DFT results

MgPdF6 [P-31c, trigonal]
functional: DFT-r2SCAN
rms displacement of Mg along c at 298 K: 0.082 Å
u_rms of Mg perpendicular to c at 298 K: 0.087 Å
rms displacement of Pd along c at 298 K: 0.068 Å
u_rms of Pd perpendicular to c at 298 K: 0.074 Å
rms displacement of F along c at 298 K: 0.105 Å
u_rms of F perpendicular to c at 298 K: 0.102 Å

KTaO3 [Cmmm]
functional: DFT-HSE06
ΔEf: -2.74 eV/atom
lab value: KTaO3 (perovskite, Pm-3m): formation enthalpy = -1408 kJ/mol (powder, calorimetry)

AuAsO4 [C2/c], Mo on As's site
functional: DFT-HSE06
(+/0) CTL above the VBM: 2.24 eV
(+/0) CTL below the CBM: 1.48 eV
(0/-) CTL above the VBM: 3.42 eV
(0/-) CTL below the CBM: 0.30 eV

B2PSb [R3m, rhombohedral], +3% (11-20) biaxial strain
functional: PBEsol+D3
strain-induced change in total energy: 25.50 meV/atom
mean biaxial stress (tension positive): 8.680 GPa